α-Si3N4 in No. 159, Ca-on-Si substitution (Ca_Si), site 6c at 0.08 0.51 0
functional: r2SCAN with HSE06 band edges
PL FWHM (300 K, electron capture, initial charge -1): 0.68 eV

η-W6Fe6C
functional: r2SCAN meta-GGA
hyperbolic window width ΔE: 0.00 eV
chroma: 4
L* value: 80.9
color coordinate a*: 0.00
b* (yellowness/blueness): 4
intermediate-to-maximum principal plasma frequency ratio: 1

Ru4Ir6Sb11Te9 in No. 1
functional: r2SCAN meta-GGA
bulk modulus: 122 GPa

Ti4VC5 in No. 87, spin-orbit: if heavy
functional: anisotropic Eliashberg theory in r2SCAN
Tc (anisotropic Eliashberg, r2SCAN, any SOC correction included): 1.6 K

SrAuScTe3 in P21/m
functional: HSE06 + SOC
Seebeck coefficient α at 300 K without doping: 188 μV K⁻¹
Seebeck coefficient α at 600 K without doping: 55 μV K⁻¹

a-In–Ge–Te (20 at.% In, 24 at.% Ge and 56 at.% Te)
functional: r2SCAN with HSE06's shift
remark: a learned potential made the glass
refractive index (1550 nm): 4.320

MnHC2O3 in No. 14
functional: r2SCAN meta-GGA
rms vibrational amplitude of C in the a direction at 298 K: 0.113 angstrom
root-mean-square displacement of carbon atoms along b at 298 K: 0.091 angstrom
298 K rms displacement ⟨u_c²⟩^(1/2) of carbon atoms: 0.102 angstrom
rms vibrational amplitude of O in the a direction at 298 K: 0.135 angstrom
root-mean-square displacement of oxygen atoms along b at 298 K: 0.108 angstrom
298 K rms displacement ⟨u_c²⟩^(1/2) of oxygen atoms: 0.119 angstrom

Cs2SeS4 in No. 12
functional: r2SCAN+rVV10
electron effective mass mn* (density of states): 0.71 m_0
effective conduction band density of states (300 K): 1.5e+19 cm⁻³
energy of the next conduction band above the lowest one: 0.39 eV
hole effective mass mp*: 0.96 m_0
DOS effective mass m*_DOS (holes): 4.0 m_0
300 K effective density of valence-band states NV: 2e+20 cm⁻³

V6WGe in Pm-3
functional: r2SCAN meta-GGA
calculated Eg (with SOC): 0.00 eV

K2ZrGe2O7 in C2/c, Ge on Zr's site
functional: r2SCAN with HSE06 band edges
remark: further charges may be stable
number of singly occupied orbitals in the +1 charge state: 1
number of singly occupied orbitals in the 0 charge state: 0.00

NbMo3Pd8 in No. 12
functional: DFT (PBEsol)
average nearest-neighbor distance at the 12-coordinate Mo site: 2.744 angstrom

wurtzite-derived Zn2PN3
functional: r2SCAN meta-GGA
stiffness matrix element C11: 346 GPa
stiffness matrix element C12: 132 GPa
stiffness matrix element C13: 105 GPa
stiffness matrix element C22: 335 GPa
stiffness matrix element C23: 116 GPa
stiffness matrix element C33: 373 GPa

RbBrF in No. 139
functional: PET-MAD-S 1.6 (machine-learned potential)
bulk modulus: 23 GPa

KTlSnTe2 in No. 12
functional: r2SCAN+rVV10
energy above the convex hull: 92 meV/atom
cohesive energy (E_coh): 2.88 eV atom⁻¹
ρ_calc: 5.47 g cm⁻³
formation energy per atom including spin-orbit coupling: -0.506 eV atom⁻¹

CsOH·3H2O in No. 14, Ba-on-Cs substitution (Ba_Cs)
functional: r2SCAN+rVV10 with HSE06 band edges
(+/0) thermodynamic transition level above the valence band edge: 6.04 eV
(+/0) thermodynamic transition level below the conduction band edge: 0.47 eV

YCuSe2 in No. 12, Zr-on-Y substitution (Zr_Y)
functional: r2SCAN with HSE06 band edges
number of singly occupied orbitals in the +1 charge state: 0.00
number of singly occupied orbitals in the 0 charge state: 1
number of singly occupied orbitals in the -1 charge state: 2

Y3Si6N11 in No. 100, Fe interstitial (Fe_i)
functional: the study of a defect (r2SCAN, against HSE06's band edges)
formation energy of the defect with the Fermi level at mid-gap, under growth conditions that favour it: 2.27 eV
formation energy of the interstitial with the Fermi level at midgap, referenced to the pure element: 2.27 eV

LiAgTe in No. 216
functional: r2SCAN+rVV10
net spin moment: 0.0 μ_B/atom

tetragonal MnCuAs
functional: r2SCAN meta-GGA
upper limit of the phonon spectrum: 247 cm^-1
average phonon frequency: 141 cm^-1
first-moment Debye temperature: 271 K
largest phonon DOS gap: 12 cm^-1
zero-point vibrational energy (ZPVE): 26.2 meV/atom
cV(298 K): 0.371 J/(g K)
experimental value: MnCuAs (orthorhombic TiNiSi-type, Pnma): Debye temperature 274 K (single crystal, calorimetric, low-temperature heat capacity fit)

Ti8CuAg3 in P4/mmm
functional: r2SCAN meta-GGA
bulk resistivity at room temperature: 38 micro-ohm cm

YRu in Pm-3m
functional: DFT (PBEsol)
elastic stiffness c44: 40.01 GPa
unscreened plasma energy averaged over polarisation directions: 7.010 eV
ρ × λ (directional average): 7.556 10⁻¹⁶ Ω m²
Poisson's ratio (Voigt–Reuss–Hill average): 0.321
longitudinal acoustic velocity (polycrystalline average): 4.791 km/s
vt (polycrystal): 2.462 km/s

GePTe3 in R-3, +3% biaxial strain in the (0001) plane
functional: r2SCAN+D3(BJ)
remark: doubtful: it relaxed to a cell whose proportions differ from the given one's by over 8%
lowest q = 0 optical phonon frequency ν_opt (minus sign if imaginary): 36.04 cm^-1

InGeTaO6 in No. 163
functional: r2SCAN meta-GGA
B/G ratio: 2.19
longitudinal wave speed cL: 6.32 km/s
transverse speed of sound: 3.36 km/s
average sound velocity: 3.76 km/s
θ_Debye: 498 K
minimum phonon thermal conductivity: 1.4 W/m·K

La2PSb in R-3m
functional: HISS
V/N: 31 Å³ per atom

IrAsP in P21/c
functional: r2SCAN meta-GGA
electron polaron coupling constant α: 0.312
binding energy of the electron polaron: 12 meV
electron polaron effective mass: 1.1 m_0
hole Fröhlich parameter αh: 0.188
binding energy E_pol of a hole polaron: 7.1 meV
m* (hole polaron): 0.38 m_0

MoNi2Al in No. 123, +3% shear strain between [110] and [001]
functional: PET-OMat-S (machine-learned potential)
remark: without LO-TO splitting
highest optical phonon frequency at Γ: 330 cm^-1

β-CdIn2Se4 in No. 82
functional: PBEsol, with the gap widened to HSE06's
ε∞ (scissor-corrected to the HSE06 gap): 6.6
static relative permittivity εr with the bandgap opened to match HSE06: 10.0

Ti2Co3In in No. 164
functional: r2SCAN meta-GGA
volume dependence of the magnetic moment, ∂ln m/∂ln V: 2.19
bulk modulus under hydrostatic loading: 158 GPa

TiCo4Si2 in No. 136
functional: r2SCAN meta-GGA
distance between the nearest cobalt and silicon atoms: 2.27 angstrom
distance between the nearest titanium and silicon atoms: 2.72 angstrom

MoPt3 in No. 139
functional: r2SCAN meta-GGA
distance between the nearest molybdenum and platinum atoms: 2.75 angstrom
shortest Pt–Pt distance: 2.75 angstrom

BeAg2SiTe2Se2 in No. 5
functional: SevenNet-l3i5 (machine-learned potential)
enthalpy of formation: -0.3 eV atom⁻¹

BaSc4S6 in No. 63
functional: r2SCAN meta-GGA
distance between the nearest scandium and sulfur atoms: 2.51 angstrom
distance between the nearest barium and sulfur atoms: 3.05 angstrom